Computed values

Q: What does revM11 give for w-boron nitride?
A: The computed smallest valence-to-conduction band gap at the same k-point is 15.56 eV.
As measured, BN (hexagonal (h-BN), P63/mmc) has a smallest direct gap of 6.45 eV (film, doped, 300 K, photocurrent excitation spectroscopy).

Q: What does r2SCAN give for the Sr-La-Ir compound SrLaIr in P2₁/m?
A: The minimum lanthanum–iridium bond distance d_min is 2.90 Å and the minimum strontium–iridium bond distance d_min is 3.04 Å.

Task: estimate the r²SCAN+rVV10 result for cesium vanadium sulfide (CsVS₂) in C2/c.
Answer: phonon cut-off frequency ν_max 478 cm-1, frequency of the uppermost LO branch as q → 0 478 cm-1, average phonon wavenumber 204 cm-1, Debye characteristic temperature from the first moment of the phonon spectrum 392 K, maximum phonon gap width Δω_max 51 cm-1 and zero-point energy 38.0 meV atom⁻¹

Task: estimate the r2SCAN result for nickel rhodium boride (NiRhB) in F-43m.
Answer: mean atomic volume 11 Å³/atom

Q: What does r²SCAN+U give for Fe₄OF₇ in P2₁?
A: The mean atomic volume is 12 Å³/atom.

Q: What does r2SCAN give for barium gold nitride (Ba₆Au₃N₂) in I4/mmm?
A: The wavelength at the reflectance minimum is 620 nm and the R_min at the reflectivity dip is 28 %.

Task: estimate the r²SCAN+rVV10 result for black P in Cmce (at 300 K).
Answer: κ_lat 46 W m-1 K-1, phonon thermal conductivity of the isotopically pure crystal 46 W m-1 K-1, phonon thermal conductivity for a grain size of 100 nm 23 W m-1 K-1, lattice thermal diffusivity αL 27 mm²/s, constant-volume heat capacity 1.75 MJ/(m³ K) and heat-capacity-weighted mean anharmonic linewidth relative to frequency (%) 0.34
When it is measured, the thermal conductivity is 12 W/(m K) (black, polycrystal, 300 K).

Task: estimate the r2SCAN result for the Hf-Ru-Ga compound Hf₄Ru₅Ga in P4/mmm.
Answer: ε2 at 0.5 eV excluding the intraband (Drude) term 20, ε2 at 0.75 eV excluding the intraband (Drude) term 14, ε2 at 1 eV excluding the intraband (Drude) term 13, ε2 at 1.25 eV excluding the intraband (Drude) term 19, ε2 at 1.5 eV excluding the intraband (Drude) term 22 and ε2 at 2 eV excluding the intraband (Drude) term 20

Task: estimate the r2SCAN result for the In-Sn compound In₇Sn₂ in P-31m.
Answer: number of electrons in occupied 5s states per In atom 1.3, band center ε_5s − EF of occupied In states -4.45 eV, number of electrons in occupied 5p states per In atom 1.7, band center ε_5p − EF of occupied In states -3.78 eV, number of electrons in occupied 5s states per Sn atom 1.6 and band center ε_5s − EF of occupied Sn states -6.47 eV

Task: estimate the r2SCAN result for the (110) surface of Mn-Co-Ni compound Mn₃Co₅Ni₂ in P4/mmm (5.2 Å thick) (remark: not the ground state; doubtful: it includes the strain energy of another functional's geometry).
Answer: surface energy 1.5 J m⁻²

Task: estimate the r²SCAN + SOC result for n-type carriers in lithium barium aluminum sulfide (LiBa₂AlS₄) in P2₁/m.
Answer: Seebeck coefficient S at T = 300 K and doping concentration 1e+18 cm⁻³ -413 uV/K, Seebeck coefficient S at T = 300 K and doping concentration 1e+19 cm⁻³ -222 uV/K and Seebeck coefficient S at T = 300 K and doping concentration 1e+20 cm⁻³ -73 uV/K

Task: estimate the r²SCAN+rVV10 result for the Mo(110)–MgSiN₂(010) (β-NaFeO2 type) interface (remark: this method failed its lab check).
Answer: separation work 2.42 J m⁻², W_adh (upper limit 2 × metal surface energy) 2.42 J m⁻² and contact angle θ 106 degrees

Q: What does r2SCAN give for CsS₂IO₈ in C2/m?
A: The EFG Vzz (Cs) is -2.29 ×10²¹ V/m², the Cs-site field-gradient asymmetry parameter is 0.37, the unsigned quadrupole coupling constant (QCC) of Cs is 0.190 MHz, the highest-frequency Cs NQR line is 0.040 MHz, the EFG Vzz (S) is -5.59 ×10²¹ V/m² and the S-site field-gradient asymmetry parameter is 0.43.

Q: What does PET-OMat-S+D3(BJ) (machine-learned potential) give for As₂TeSeCl₂ in P-1?
A: The GH is 10.41 GPa, the VRH Young's modulus is 27.17 GPa, the Γ-point frequency of the computational cell's topmost phonon branch is 256.6 cm-1 and the νH is 0.305.

Task: estimate the r2SCAN result for amorphous SiO2/largely crystalline HfO2 with an oxide layer of 75% Po and 25% Lu (remark: a learned potential made the glass).
Answer: thickness gain 2.983 Å and energy per cation with respect to the bulk crystalline oxide -0.031 eV

Q: What does r²SCAN+rVV10 give for rubidium calcium chloride (Rb₄CaCl₆) in R-3c?
A: The ab-plane effective electron mass is 0.47 mₑ and the electron effective mass along the c axis is 0.44 mₑ.